CeAu2Al2 (P4/nmm) | r2SCAN | Cv(50 K) 51.0 J/(mol K) | Cv(100 K) 83.5 J/(mol K) | Cv(200 K) 109.5 J/(mol K) | Cv(298 K) 117.5 J/(mol K) | Cv(600 K) 123.0 J/(mol K) | Cv(1000 K) 124.0 J/(mol K)
hexagonal Mg2Ni3Ge (P63/mmc) | r2SCAN | energy above the ground-state hull 0.0 meV atom⁻¹ | E_coh 3.89 eV/atom | electronic DOS g(EF) 0.39 per eV per atom | γ_bare 5.58 mJ/(mol K²) | mass density 6.15 g/cc
monoclinic Co2MnSe4 (C2/m) | r2SCAN | vib. entropy (50 K) 19.6 J/(mol K) | vib. entropy (100 K) 72.1 J/(mol K) | vib. entropy (200 K) 163.8 J/(mol K) | vib. entropy (298 K) 227.5 J/(mol K) | vib. entropy (600 K) 345.8 J/(mol K) | vib. entropy (1000 K) 434.0 J/(mol K)
monoclinic La6CBi3 (P21/c) | r2SCAN+rVV10 | energy above the ground-state hull 81 meV atom⁻¹ | E_coh 4.87 eV/atom | electronic DOS g(EF) 0.58 per eV per atom | γ_bare 13.7 mJ/(mol K²) | mass density 7.45 g/cc | formation energy with SOC -0.790 eV/atom
cubic MgZrIrCo (P-43m) | PBEsol+DMFT | Sommerfeld constant 9.152 mJ/(mol K²)
Sr4Pd3Au (Pmm2) | r2SCAN | energy above the ground-state hull 0.0 meV atom⁻¹ | E_coh 3.53 eV/atom | electronic DOS g(EF) 0.36 per eV per atom | γ_bare 6.72 mJ/(mol K²) | mass density 6.48 g/cc | formation energy with SOC -0.667 eV/atom
monoclinic Na3DyCl6 (P21/c) | r2SCAN+rVV10 | Cv(50 K) 95 J/(mol K) | Cv(100 K) 174 J/(mol K) | Cv(200 K) 225 J/(mol K) | Cv(298 K) 238 J/(mol K) | Cv(600 K) 246 J/(mol K) | Cv(1000 K) 248 J/(mol K)
tetragonal ordered Zr0.5Ti0.5Co (P42/mmc) | PBEsol+DMFT | Sommerfeld constant 10.538 mJ/(mol K²)
tetragonal BaNd2ZnO5 (I4/mcm) | r2SCAN | vib. entropy (50 K) 18.9 J/(mol K) | vib. entropy (100 K) 69.3 J/(mol K) | vib. entropy (200 K) 163.8 J/(mol K) | vib. entropy (298 K) 235.8 J/(mol K) | vib. entropy (600 K) 378.9 J/(mol K) | vib. entropy (1000 K) 490.5 J/(mol K)
Ca3Ac2Sb3O14 (C2/m) | r2SCAN | energy above the ground-state hull 44 meV atom⁻¹ | E_coh 5.34 eV/atom | electronic DOS g(EF) 0.23 per eV per atom | γ_bare 11.9 mJ/(mol K²) | mass density 6.23 g/cc | formation energy with SOC -2.579 eV/atom
tetragonal Hf7Bi (I4/mmm) | r2SCAN | energy above the ground-state hull 57 meV atom⁻¹ | E_coh 5.87 eV/atom | electronic DOS g(EF) 0.92 per eV per atom | γ_bare 17.36 mJ/(mol K²) | mass density 13.4 g/cc | formation energy with SOC -0.009 eV/atom
tetragonal TiTaCd2 (P4/mmm) | PBEsol+DMFT | Sommerfeld constant 14.108 mJ/(mol K²)
orthorhombic Ti12TaSn3 (Pmmm) | r2SCAN | energy above the ground-state hull 24 meV atom⁻¹ | E_coh 4.86 eV/atom | electronic DOS g(EF) 0.98 per eV per atom | γ_bare 36.8 mJ/(mol K²) | mass density 6.42 g/cc | formation energy with SOC -0.236 eV/atom
tetragonal ZnAlSn2As4 (I-42m) | r2SCAN+rVV10 | energy above the ground-state hull 90 meV atom⁻¹ | E_coh 3.29 eV/atom | electronic DOS g(EF) 0.30 per eV per atom | γ_bare 5.76 mJ/(mol K²) | mass density 5.05 g/cc | formation energy with SOC -0.208 eV/atom
CsCl-type ScCu | r2SCAN | Cv(50 K) 17.4 J/(mol K) | Cv(100 K) 34.6 J/(mol K) | Cv(200 K) 45.0 J/(mol K) | Cv(298 K) 47.6 J/(mol K) | Cv(600 K) 49.2 J/(mol K) | Cv(1000 K) 49.6 J/(mol K)
cubic HfNbMn2 (Fm-3m), (110) facet, 4.3 Å thick film | PBEsol+DMFT | Sommerfeld constant 48.24 mJ/(mol K²)
Y4Sb2AsS (P2/m) | r2SCAN+rVV10 | energy above the ground-state hull 36 meV atom⁻¹ | E_coh 5.36 eV/atom | electronic DOS g(EF) 0.23 per eV per atom | γ_bare 4.40 mJ/(mol K²) | mass density 5.63 g/cc | formation energy with SOC -1.719 eV/atom
full-Heusler Fe2NbAl (Fm-3m) | r2SCAN | Cv(50 K) 6.8 J/(mol K) | Cv(100 K) 36.8 J/(mol K) | Cv(200 K) 74.0 J/(mol K) | Cv(298 K) 86.8 J/(mol K) | Cv(600 K) 96.4 J/(mol K) | Cv(1000 K) 98.4 J/(mol K)
CdCl2-type cadmium bromide (CdBr2) | r2SCAN+rVV10 | vib. entropy (50 K) 25.5 J/(mol K) | vib. entropy (100 K) 60.9 J/(mol K) | vib. entropy (200 K) 107.4 J/(mol K) | vib. entropy (298 K) 136.2 J/(mol K) | vib. entropy (600 K) 187.8 J/(mol K) | vib. entropy (1000 K) 225.9 J/(mol K) [experiment: standard entropy 137.2 J/(mol K) (298.15 K, evaluated compilation)]
ZrAuAl (F-43m) | r2SCAN | lowest zone-centre optic mode frequency (negative when imaginary) 193.3 cm-1 | direction-averaged CLTE at room temperature 7.402 10⁻⁶/K | mean Gruneisen parameter ⟨γ⟩ (300 K) 1.533 | constant-pressure heat capacity at room temperature 70.23 J/(mol K) | entropy S at T = 298.15 K 94.62 J/(mol K)
orthorhombic MnIr3Ga2 (Cmmm) | r2SCAN | energy above the ground-state hull 6 meV atom⁻¹ | E_coh 5.53 eV/atom | electronic DOS g(EF) 0.24 per eV per atom | γ_bare 3.42 mJ/(mol K²) | mass density 15.37 g/cc | formation energy with SOC -0.463 eV/atom
hexagonal PuAlSiH (P-6m2) | r2SCAN | energy above the ground-state hull 1 meV atom⁻¹ | E_coh 3.97 eV/atom | electronic DOS g(EF) 0.07 per eV per atom | γ_bare 0.68 mJ/(mol K²) | mass density 7.96 g/cc | formation energy with SOC -0.496 eV/atom
Cu11V6O26 (P-1) | r2SCAN+U, quasi-harmonic to first order, at constant pressure, with the electrons' part, if any | CP (r²SCAN+U, T = 300 K) 813 J/(mol K)
Mg5Si2O8F2 (P21/c) | r2SCAN | Cv(50 K) 17 J/(mol K) | Cv(100 K) 87 J/(mol K) | Cv(200 K) 219 J/(mol K) | Cv(298 K) 294 J/(mol K) | Cv(600 K) 379 J/(mol K) | Cv(1000 K) 406 J/(mol K)
orthorhombic Mg2Hg (Pnma) | r2SCAN | energy above the ground-state hull 0.0 meV atom⁻¹ | E_coh 1.52 eV/atom | electronic DOS g(EF) 0.34 per eV per atom | γ_bare 2.40 mJ/(mol K²) | mass density 6.60 g/cc | formation energy with SOC -0.274 eV/atom [experiment: Mg2Hg (phase not stated): formation enthalpy -79.9 kJ/mol (298 K, Knudsen effusion mass spectrometry)]
monoclinic Eu3Ga2 (C2/c) | r2SCAN | energy above the ground-state hull 0.0 meV atom⁻¹ | E_coh 2.92 eV/atom | electronic DOS g(EF) 0.84 per eV per atom | γ_bare 9.95 mJ/(mol K²) | mass density 6.95 g/cc
La2Pd6As (R-3m) | r2SCAN | energy above the ground-state hull 26 meV atom⁻¹ | E_coh 4.78 eV/atom | electronic DOS g(EF) 0.58 per eV per atom | γ_bare 12.33 mJ/(mol K²) | mass density 9.57 g/cc
orthorhombic Ti5VN3 (Cmmm) | r2SCAN | energy above the ground-state hull 40 meV atom⁻¹ | E_coh 6.10 eV/atom | electronic DOS g(EF) 0.42 per eV per atom | γ_bare 8.91 mJ/(mol K²) | mass density 5.12 g/cc
orthorhombic Ba2Sr2Fe4O11 (Cmmm) | r2SCAN+U | energy above the ground-state hull 12 meV atom⁻¹ | electronic DOS g(EF) 0.09 per eV per atom | γ_bare 4.2 mJ/(mol K²) | mass density 5.82 g/cc
orthorhombic barium nickel fluoride (BaNiF4) (Cmc21) | r2SCAN+U | Cv(50 K) 30.6 J/(mol K) | Cv(100 K) 72.6 J/(mol K) | Cv(200 K) 116.4 J/(mol K) | Cv(298 K) 132.0 J/(mol K) | Cv(600 K) 144.6 J/(mol K) | Cv(1000 K) 147.6 J/(mol K)
Sc6Zr2N (C2/c) | r2SCAN | energy above the ground-state hull 57 meV atom⁻¹ | E_coh 4.92 eV/atom | electronic DOS g(EF) 0.73 per eV per atom | γ_bare 15.57 mJ/(mol K²) | mass density 3.97 g/cc
orthorhombic LaPdIn4 (Cmcm) | r2SCAN | energy above the ground-state hull 0.0 meV atom⁻¹ | E_coh 3.57 eV/atom | electronic DOS g(EF) 0.32 per eV per atom | γ_bare 4.56 mJ/(mol K²) | mass density 8.08 g/cc